## La12CoNi9Ir2Al12 (P31m)
r²SCAN+rVV10 results
remark: the magnetic order is undecided
largest site-resolved magnetic moment: 0.48 μB
Js: 0.00 T
magnitude of the spin polarisation of the Fermi-level density of states: 0.00 %
min(E_non-FM) − EFM: -1 meV per magnetic atom

## BaFeF₄ (Cmc2₁)
r²SCAN+U results
largest site-resolved magnetic moment: 3.42 μB
Js: 0.00 T
min(E_non-FM) − EFM: -19 meV per magnetic atom
expt.: ordered moment = 4.1 μB (for Fe, 4.2 K)

## Cu20TaO12(AsO4)7 (P1)
r²SCAN+U results
largest site-resolved magnetic moment: 0.70 μB
Js: 0.00 T
min(E_non-FM) − EFM: -10 meV per magnetic atom

## CoGa₂O₅ (P-1)
r²SCAN+U results
largest site-resolved magnetic moment: 0.58 μB
Js: 0.00 T

## Pt2CrTiO6 (P-1)
r²SCAN+U results
remark: the magnetic order is undecided
largest site-resolved magnetic moment: 2.38 μB
Js: 0.00 T
magnitude of the spin polarisation of the Fermi-level density of states: 1 %
min(E_non-FM) − EFM: -25 meV per magnetic atom

## CuZnCoFeS₄ (P2₁)
r²SCAN+rVV10 results
largest site-resolved magnetic moment: 3.10 μB
Js: 0.00 T
magnitude of the spin polarisation of the Fermi-level density of states: 0.00 %

## CoBTe₃ (P-3)
r²SCAN+rVV10 results
largest site-resolved magnetic moment: 0.99 μB
Js: 0.00 T
magnitude of the spin polarisation of the Fermi-level density of states: 0.00 %
min(E_non-FM) − EFM: -19 meV per magnetic atom

## CuFeO₃ (R-3)
r²SCAN+U results
largest site-resolved magnetic moment: 3.82 μB
Js: 0.72 T
min(E_non-FM) − EFM: -255 meV per magnetic atom

## EuUS₂ (R-3m)
r2SCAN meta-GGA results
remark: the magnetic order is undecided
largest site-resolved magnetic moment: 6.74 μB
Js: 1.23 T
magnitude of the spin polarisation of the Fermi-level density of states: 43 %
min(E_non-FM) − EFM: 4 meV per magnetic atom

## MgNi3Cu2 (R3m)
r2SCAN meta-GGA results
remark: the magnetic order is undecided
largest site-resolved magnetic moment: 0.22 μB
Js: 0.10 T
magnitude of the spin polarisation of the Fermi-level density of states: 28 %
min(E_non-FM) − EFM: 2 meV per magnetic atom

## LiNiCrF₆ (P4₂nm)
r²SCAN+U results
largest site-resolved magnetic moment: 2.41 μB
Js: 0.12 T
min(E_non-FM) − EFM: -6 meV per magnetic atom

## Fe₂V₂O₇ (Fdd2)
r²SCAN+U results
largest site-resolved magnetic moment: 3.34 μB
Js: 0.00 T
min(E_non-FM) − EFM: -2.3 meV per magnetic atom

## MnPd₅Cd₄ (P2/m)
r2SCAN meta-GGA results
largest site-resolved magnetic moment: 4.24 μB
Js: 0.00 T
magnitude of the spin polarisation of the Fermi-level density of states: 0.00 %
min(E_non-FM) − EFM: -68 meV per magnetic atom

## Cu₂P₂O₇ (P-1)
r²SCAN+rVV10 results
largest site-resolved magnetic moment: 0.72 μB
Js: 0.00 T
min(E_non-FM) − EFM: -11 meV per magnetic atom

## V₂ReMn (P4/mmm)
r2SCAN meta-GGA results
largest site-resolved magnetic moment: 2.76 μB
Js: 0.07 T
magnitude of the spin polarisation of the Fermi-level density of states: 31 %

## LiCrGe₂O₆ (C2/c)
r²SCAN+U results
remark: the magnetic order is undecided
largest site-resolved magnetic moment: 2.39 μB
Js: 0.31 T
min(E_non-FM) − EFM: 0.0 meV per magnetic atom
expt.: LiCrGe2O6 (monoclinic pyroxene, low-temperature, P21/c): ordered moment = 2.33 μB (powder, for Cr, neutron diffraction)